DFT-r2SCAN predicts that Ni2IrGa [P4/mmm, no. 123] has a states at the Fermi level per eV per atom of its element (Ni 3d) of 0.71, a states at the Fermi level per eV per atom of its element (Ir 5d) of 0.83, a states at the Fermi level per eV per atom of its element (Ga 4s) of 0.12 and a states at the Fermi level per eV per atom of its element (Ga 4p) of 0.13. DFT-r2SCAN gives Y5Ru4Pd [P4/mmm, no. 123] a resistivity times mean free path along worst axis of 15.0 ×10⁻¹⁶ Ω m². DFT-r2SCAN gives ordered WRuGe0.5Si3.5 [P4mm, no. 99] a density of 8.658 g/cm³, a mean distance to the nearest neighbour of 2.510 Å, a lattice constant a of 3.233 Å, a lattice constant c of 15.39 Å and a mean distance from the Ru site to its 10 nearest neighbours of 2.581 Å. DFT-r2SCAN predicts that CuAgHgSnSe2Te2 [C2, no. 5] ((010) plane strained biaxially by +0.8%) has a density of states within about 0.2 eV of the Fermi level of 0.078 states/eV per atom, an energy relative to the unstrained cell of 0.520 meV/atom and a mean in-plane stress, positive in tension of 0.348 GPa. DFT-HSE06 predicts that BaAlRuO6 [P312] has a calculated least direct gap of 1.79 eV. r2SCAN+U predicts that CoSb2O4 [P4_2/m, no. 84] has a net moment of 0.00 μB/atom. DFT-r2SCAN gives Zr5MnRu4 [P4/mmm, no. 123] a magnetisation of 0.15 T and a spin polarisation at Fermi level of 3 %. WC predicts that WGaCl6 [F-43m, no. 216] has a density of states within about 0.2 eV of the Fermi level of 0.854 states/eV per atom. DFT-r2SCAN predicts that TlPF6 [R-3m] (+1.6% biaxial strain in the (0001) plane) has a lowest optical phonon at the zone centre (negative if imaginary) of -32.91 cm⁻¹, a mean electronic relative permittivity of 2.189, a long-wavelength refractive index (mean over directions) of 1.480 and a birefringence (extraordinary less ordinary index) of 0.036. DFT-r2SCAN predicts that Ho4Ga2AlSi2 [P6_3/mmc, no. 194] has a volume of 23.4 Å³/atom. mBJ gives ordered In0.25Ga0.25Al0.5N [I-4, no. 82] ((001) plane strained biaxially by -1.5%) a calculated smallest direct gap of 3.153 eV. r2SCAN shifted to the HSE06 gap predicts that LiMg2NpO6 [R3, no. 146] has an onset of direct absorption at 1 per μm of 3.06 eV, a calculated onset above band gap of 0.00 eV, an onset of direct absorption at 10 per μm of 4.15 eV, a direct absorption at 589 nm of 0.00 per μm and an efficiency of an ideal solar cell 0.5 μm thick by direct absorption of 3.7 %. derived from HSE06, and from the study of doping limits (r2SCAN, against HSE06's band edges) gives Li3Ga2N3 [P3m1, no. 156] a span between the two doping limits of 0.38 eV. dielectric-dependent PBE0 gives a 4H-SiC channel with an amorphous SnTiO4 dielectric (remark: a learned potential made the glass) a calculated insulator gap of 4.482 eV. DFT-r2SCAN gives Ca2Pd4GeAs3 [P-4m2, no. 115] a reflectance (450 nm) of 30 %, a reflectance (550 nm) of 58 %, a reflectance (633 nm) of 65 % and a reflectance (650 nm) of 66 %. DFT-r2SCAN predicts that La2FeIr3P4 [P-4m2] has a states at the Fermi level per eV per atom of its element (La 5d) of 0.43, a states at the Fermi level per eV per atom of its element (La 4f) of 0.076, a states at the Fermi level per eV per atom of its element (Fe 3d) of 1.37, a states at the Fermi level per eV per atom of its element (Ir 5d) of 0.34 and a states at the Fermi level per eV per atom of its element (P 3p) of 0.19. r2SCAN+rVV10 gives Ca2SnTe3 [P-3m1, no. 164] a calculated least direct gap slope with log volume of 0.66 eV and a hydrostatic bulk modulus of 42.8 GPa. r2SCAN+rVV10 gives Ti-terminated Ti2SnC (0001) with an Al3Sc (111) overlayer a work of separation of 3.55 J/m², a work of adhesion (at most twice the metal's surface energy) of 3.00 J/m², a contact angle of 0 degrees and a spacing of 2.44 Å. As measured, MgMoO4 (C2/m) has a band gap of 4.97 eV (single crystal, optical absorption edge). B3LYP gives β-MgMoO4 [C2/m] a calculated least direct gap of 5.62 eV. DFT-r2SCAN predicts that La2Rh4Ga3Ge [P-4m2, no. 115] has an interband ε2 (0.5 eV) of 49, an interband ε2 (0.75 eV) of 50, an interband ε2 (1 eV) of 46, an interband ε2 (1.25 eV) of 35, an interband ε2 (1.5 eV) of 20 and an interband ε2 (2 eV) of 19. r2SCAN with HSE06 band edges gives a film of Zn on InAlAs2 (110) (remark: this method failed a lab check: a barrier's change between two contacts on one III–V crystal; this method failed a lab check: a barrier's change between two nitrides or other such compounds on Si or Ge) an electron barrier of 0.64 eV and a hole barrier of 0.72 eV. DFT-r2SCAN predicts that Li2HgBr4 [I-4, no. 82] has an elastic constant C44 of 7.87 GPa, a Poisson's ratio (Hill average) of 0.324, a longitudinal speed of sound in a polycrystal of 2.188 km/s, a transverse speed of sound in a polycrystal of 1.116 km/s and an elastic Debye temperature of 120.9 K. r2SCAN+rVV10 gives Sc2HfTe4 [C2/m, no. 12] a permittivity at 633 nm (ε1) of 7.4 and a permittivity at 633 nm (ε2) of 6.6. r2SCAN+rVV10 predicts that C14H8Cl2N2O [P-1] has a mean electron mass of 4.40 m_e. DFT-r2SCAN gives BaPtSn2 [R-3m, no. 166] an electrons per atom (filled shells, Sn 5p) of 3.0 and a band centre from the Fermi level (filled shells, Sn 5p) of -2.75 eV. DFT-r2SCAN gives La4N2S3 [Pnnm, no. 58] an elastic constant (C44) of 48.6 GPa, an elastic constant (C55) of 45.3 GPa and an elastic constant (C66) of 29.8 GPa. r2SCAN+rVV10 with HSE06 band edges gives interstitial Cl in Rb2CdCl4 [I4/mmm] a transition level above valence band (+1/0) of 1.24 eV, a transition level below conduction band (+1/0) of 3.34 eV, a transition level above valence band (0/-1) of 1.49 eV and a transition level below conduction band (0/-1) of 3.09 eV. HSE06 + SOC predicts that the In0.4375Ga0.5625As/GaAs0.1875Sb0.8125 heterojunction grown on In0.375Al0.625As(001) has an electron barrier from the first layer into the second of 0.687 eV, a hole barrier from the first layer into the second of -0.733 eV, a calculated first layer's gap of 0.719 eV and a calculated second layer's gap of 0.673 eV. r2SCAN+U predicts that NiRhO3 [R-3, no. 148] has a shear modulus of 65 GPa and a Young's modulus of 177 GPa. DFT-r2SCAN predicts that Ce2ReC2 [Pnma, no. 62] has a volume of 17.4 Å³/atom. DFT-r2SCAN predicts that Ba2Sr3Mg2 [Cmmm, no. 65] has a mean Bader charge (Ba) of 0.65 e, a mean Bader charge (Sr) of 0.60 e and a mean Bader charge (Mg) of -1.54 e. HSE06 + SOC predicts that holes in CuH10C10P2O2I [C2] has a Seebeck coefficient at 300 K (doping 1e+18 per cm³) of 625 μV/K, a Seebeck coefficient at 300 K (doping 1e+19 per cm³) of 427 μV/K, a Seebeck coefficient at 300 K (doping 1e+20 per cm³) of 227 μV/K and a Seebeck coefficient at 300 K (doping 1e+21 per cm³) of 19 μV/K.